DFT results

According to r2SCAN, monoclinic PbSnSrRb2Se4 (Cm) has an electron effective mass of 0.35 m_e.

According to r2SCAN, monoclinic Ta2Hf2C3 (C2/m) (remark: metallic, and in good metals electrons carry most of the heat) has a bulk over shear modulus of 1.65, a longitudinal sound speed of 5.62 km/s, a transverse sound speed of 3.25 km/s, a mean sound speed of 3.61 km/s, a Debye temperature of 455 K and a minimum lattice thermal conductivity of 1.2 W/(m K).

According to r2SCAN, tetragonal SnIr2LaGe (P4/nmm) has an electrons per atom (filled shells, Sn 5s) of 1.3, a band centre from the Fermi level (filled shells, Sn 5s) of -8.15 eV, an electrons per atom (filled shells, Sn 5p) of 2.7, a band centre from the Fermi level (filled shells, Sn 5p) of -3.47 eV, an electrons per atom (filled shells, Ge 4s) of 1.4 and a band centre from the Fermi level (filled shells, Ge 4s) of -9.04 eV.

At the r2SCAN level, tetragonal Zn2Mg9Ba (I41/amd) shows a permittivity at 633 nm (ε1) of -22 and a permittivity at 633 nm (ε2) of 22.

At the r2SCAN level, the tetragonal Mn2ScB2 (110) surface (I4/mmm) shows a surface energy of 2.32 J/m2.

At the r²SCAN+rVV10 level, Ag2GeTe4 (I-42m) shows a wavelength (dip in reflectance) of 550 nm and a reflectance (dip in reflectance) of 20 %.

Experiment gives MgTa2O6 (P42/mnm) a refractive index of 2.18 (along c, direct focusing in a polarizing microscope). At the r²SCAN shifted to the HSE06 gap level, trirutile-type magnesium tantalate shows a refractive index at long wavelengths of 2.10, an electronic permittivity of 4.40, a refractive index at 589 nm of 2.15, a birefringence at long wavelengths of 0.088, a birefringence at 589 nm of 0.091 and a Abbe number of 29.

At the r2SCAN level, monoclinic LaAsO3 (P21/m) shows an energy above hull of 0.0 meV/atom, a cohesive energy of 5.73 eV/atom and a density of 6.13 g/cm³.

At the r2SCAN level, CoPt2Cu (P4/mmm) shows a states at Fermi level with spin-orbit coupling of 0.64 per eV per atom and a cohesive energy with spin-orbit coupling of 4.86 eV/atom.

At the r²SCAN+rVV10 level, monoclinic indium monosulfide (InS) (C2/m) (temperature: 600 K) shows a median speed (heat carriers along the best direction) of 2.1 km/s and a median lifetime (heat carriers along the best direction) of 6.6 ps.

According to r2SCAN, monoclinic BiGdO4 (C2/c) has a highest phonon frequency of 654 cm-1, a mean phonon frequency of 313 cm-1, a Debye temperature of the mean phonon frequency of 601 K, a widest phonon gap of 0 cm-1, a zero point energy of 58.2 meV/atom and an isochoric specific heat at 298 K of 0.280 J/(g K).

According to WC, Heusler AlNi2Ta ((001) plane strained biaxially by +1%, remaining dimensions unchanged) has a density of states within about 0.2 eV of the Fermi level of 0.598 states/eV per atom and a mean Fermi velocity of 3.582 10⁵ m/s.

At the r²SCAN with HSE06 band edges level, aluminum substituting for zinc in hexagonal Zn2CuCa2P3 (P63/mmc) (growth conditions most conducive to defect formation) shows a formation energy with Fermi level at valence band top (charge +1) of 0.13 eV and a formation energy with Fermi level at valence band top (charge 0) of 0.99 eV.

According to r2SCAN, orthorhombic AlFeY (Amm2) has a formation energy of -0.29 eV/atom.

At the r²SCAN+rVV10 level, rhombohedral YKTeSe (R3m) shows an energy above hull of 15 meV/atom, a cohesive energy of 4.47 eV/atom, a density of 4.39 g/cm³ and a formation energy with spin-orbit coupling of -1.843 eV/atom.

According to r²SCAN+rVV10, rhombohedral Ni3Se2 (01-12)/rhombohedral LaSb5O12 (10-14) (remark: this method failed a lab check: work of separation) has a work of separation of 0.796 J/m².

According to r2SCAN, orthorhombic SnTi2 (Cmcm) has a states at the Fermi level of 0.67 per eV per atom.

According to r2SCAN, triclinic Cd2CuAgF8 (P-1) has a magnetic moment of 0.00 μB/atom.

At the TPSS level, the tetragonal ordered Sr0.5Ca0.5TiO3 (100) surface (I-42m) (10.8 Å slab) shows a calculated band gap of 2.66 eV.

At the r²SCAN+rVV10 level, the interface between W (110) and rock salt-type SrO (001) shows a spacing of 2.38 Å.

According to HSE06 with spin–orbit coupling, hole-type charge carriers in rhombohedral lanthanum aluminate has a highest power factor over relaxation time (300 K) of 37 ×10¹⁰ W/(m K² s), a highest power factor over relaxation time (600 K) of 70 ×10¹⁰ W/(m K² s) and a highest power factor over relaxation time (900 K) of 87 ×10¹⁰ W/(m K² s).

According to r2SCAN, orthorhombic AlGaAuCa (Amm2) has a formation energy of -0.62 eV/atom.

At the r2SCAN level, VPd3 on Si(110) shows an interface energy of -0.90 J/m².

According to r²SCAN shifted to the HSE06 gap, monoclinic Pu3MgTl2O12 (C2/m) has a refractive index at long wavelengths of 2.20, an electronic permittivity of 4.86, a refractive index at 589 nm of 2.37, a birefringence at long wavelengths of 0.135, a birefringence at 589 nm of 0.293 and an onset of direct absorption at 1 per μm of 2.58 eV.